Simulation summary

## F4̄3m InAs(110) on top of Fm3̄m Xe(110)
r²SCAN+rVV10 with HSE06 band edges results
valence band offset (InAs relative to Xe): 3.28 eV
conduction band offset (InAs relative to Xe): -3.40 eV

## LaCuMg₂S₄ [Cmcm]
DFT-HSE06 results
ε_∞: 6.19
refractive index (RI): 2.49
optical anisotropy Δn: 0.106
normal-incidence reflectivity from ε_∞: 0.182
α_e: 23.4 Å³ per formula unit

## TiWB₄ [Immm]
DFT-r2SCAN results
mean Bader basin volume V_Bader of Ti: 8.1 Å³
mean Bader basin volume V_Bader of W: 12.2 Å³
mean Bader basin volume V_Bader of B: 7.8 Å³

## hexagonal perovskite RbMgH₃
DFT-r2SCAN results
mean Bader basin volume V_Bader of Rb: 25.0 Å³
mean Bader basin volume V_Bader of Mg: 6.1 Å³
mean Bader basin volume V_Bader of H: 13.4 Å³

## KCuNpS₃ [Cmcm]
DFT-r2SCAN results
effective density of states for holes at T = 300 K: 2e+20 cm⁻³
energy separation to the next valence band of the same spin: 0.01 eV
energy separation between the spin-up and spin-down valence-band maxima: 0.26 eV

## I4₁/a BaMoO₄(001)/Pa3̄ FeS₂(100) stack
r²SCAN+rVV10 results
work per unit area to separate the interface into two free surfaces: 1.16 J m⁻²
smallest cross-interface atomic separation: 2.08 angstrom
interface dipole potential: -1.14 eV

## Pb5Zr3Ti2O15 [Cm]
r²SCANh results
calculated smallest valence-to-conduction band separation at the same k-point: 3.84 eV
calculated E_g (with SOC): 3.62 eV
ρ: 7.95 g/cm^3
formation energy with respect to competing phases: 36 meV/atom

## diamond cubic Si [Fd-3m], As on Si's site next to Zn on Si's site
DFT-HSE06 results
remark: shallow levels aren't counted
highest thermodynamically stable charge state: 1 e
most negative thermodynamically stable charge state: -1 e

## Ba3Mg2Cu2P4 [P-3m1]
DFT-r2SCAN results
static dielectric constant κ: 17.6

## In₆WO₁₂ [R3̄], tin substitutional on indium (Sn_In)
r²SCAN with HSE06 band edges results
remark: further charges may be stable
(1+/0) CTL above the VBM: 3.47 eV
(1+/0) CTL below the CBM: 0.23 eV

## TiW [Fd3̄m]
DFT-r2SCAN results
volume: 16.1 Å^3/atom

## La₃CuSiS₇ [P6₃]
DFT-r2SCAN results
cell length a: 10.36 angstrom
c: 5.850 angstrom
experiment: a = 10.323, c = 5.799 Å (single crystal, 100 K, single-crystal X-ray diffraction)

## YAu3 [Pmmn]
PET-MAD (a learned potential that was trained on r²SCAN), at its own relaxed structure and not DFT's results
formation energy: -0.75 eV/atom

## Ta₄Nb₅Ru [P4/mmm]
DFT-r2SCAN results
optical reflectivity R at 450 nm: 52 %
optical reflectivity R at 550 nm: 56 %
optical reflectivity R at 633 nm: 63 %
optical reflectivity R at 650 nm: 64 %

## MgHg₂Zn₂Te₅ [I4̄m2]
DFT-r2SCAN results
volume: 32.3 Å^3/atom

## CaNbVO6 [P-31c]
DFT-r2SCAN results
EFG V_zz (O): 1.82 ×10²¹ V/m²
O-site field-gradient asymmetry parameter: 0.84
magnitude of e²qQ/h at the O site: 1.13 MHz
max. NQR freq. (O): 0.306 MHz

## Sc₃Pd₂PtGa₃ [P6̄2m]
DFT-r2SCAN results
volume-normalized absorption cross section of a small nanosphere in water (400–700 nm): 15 μm²/μm³
volume-normalized absorption cross section of a small nanosphere in water (700–1350 nm): 5.2 μm²/μm³

## (011̄5)-oriented delafossite CuTaN₂ surface [R3̄m], top layer half a plane of Cu, then TaN₂, from the bulk band edges
DFT-HSE06 results
surface electron affinity: 3.54 eV

## CaMnF₆ [R3̄], -1.5% [0001] uniaxial strain
DFT-HSE06 results
net magnetic moment μ: 0.38 μB/atom

## Sr2SnBiN [P4/mmm]
DFT-HSE06 results
calculated E_g (with SOC): 0.00 eV

## Ir₂Ni [P3̄m1], +2% [112̄0] uniaxial strain
MACE-MPA-0 (machine-learned potential) results
lowest zone-center optical phonon frequency (negative if imaginary): 86.98 1/cm

## (100)-oriented Li₄Ba₃As₄ surface [Immm]
r²SCAN+rVV10 results
surface energy: 0.81 J m⁻²

## HgPbSe [P3m1]
optPBE-vdW results
remark: doubtful: it relaxed to a cell whose proportions differ from the given one's by over 8%
volume: 33.3 Å^3/atom

## Sr8Mg2Au [C2/m]
DFT-r2SCAN results
Drude plasma energy ħΩ_p: 2.17 eV
RMS Fermi velocity: 2.84 ×10⁵ m/s
ρ_0 × λ: 32.5 ×10⁻¹⁶ Ω m²
smallest intraband plasma frequency: 2.07 eV
max. plasma freq.: 2.26 eV
resistivity × MFP along the best axis: 29.2 ×10⁻¹⁶ Ω m²

## PdAuCuSn₂ [P3m1]
DFT-PBEsol results
lowest zone-center optical phonon frequency (negative if imaginary): 36.61 1/cm
phonon-limited basal-plane resistivity at 300 K: 19.89 μΩ-cm
phonon-limited resistivity along the c axis at 300 K: 35.66 μΩ-cm
electron-phonon mass enhancement parameter λ: 0.654
electronic MFP λ_e (T = 300 K): 5.771 nm

## MoO₂ [R3m]
r²SCAN+U+rVV10 results
formation energy: -1.77 eV/atom
experiment: MoO2 (P21/c): formation enthalpy = -588.9 kJ/mol (298 K)

## RuRh₂Pd [R3̄m]
DFT-r2SCAN results
width of the photon-energy range with hyperbolic dispersion: 0.00 eV
avg. Im ε_inter for λ from 800 to 2500 nm: 103

## C₄H₈Cl₃MnN [Cmc2₁]
r²SCAN+rVV10 results
n-type DOS effective mass: 12 m0
300 K effective density of conduction-band states N_C: 1.1e+21 cm⁻³
energy separation to the next conduction band of the same spin: 0.00 eV
m_h*: 4.6 m0
m_h* (DOS): 6.5 m0
effective density of states for holes at T = 300 K: 4.2e+20 cm⁻³

## Na₂ZrSe₃ [C2/m]
DFT-r2SCAN results
n-type DOS effective mass: 0.92 m0
300 K effective density of conduction-band states N_C: 2.2e+19 cm⁻³
ΔE to next CB: 0.15 eV
m_h*: 0.76 m0
m_h* (DOS): 1.2 m0
effective density of states for holes at T = 300 K: 3.1e+19 cm⁻³

## BaMg4Zn [Pmma]
DFT-r2SCAN results
bulk modulus: 29 GPa

## BaAs₂O₆ [C2/c]
DFT-r2SCAN results
electron Fröhlich coupling constant: 2.79
polaron binding energy E_pol (electron): 135 meV
electron effective mass including polaronic renormalisation: 0.91 m0
hole polaron coupling constant (Froehlich alpha): 7.51
average longitudinal optical (LO) phonon energy: 47 meV

## Ba₃TiO₅ [I4/mcm], holes in the valence band
HSE06+SOC results
Seebeck coefficient at 900 K and a carrier concentration of 1e+18 cm⁻³: 822 μV K⁻¹
Seebeck coefficient at 900 K and a carrier concentration of 1e+19 cm⁻³: 624 μV K⁻¹
Seebeck coefficient at 900 K and a carrier concentration of 1e+20 cm⁻³: 425 μV K⁻¹
Seebeck coefficient at 900 K and a carrier concentration of 1e+21 cm⁻³: 224 μV K⁻¹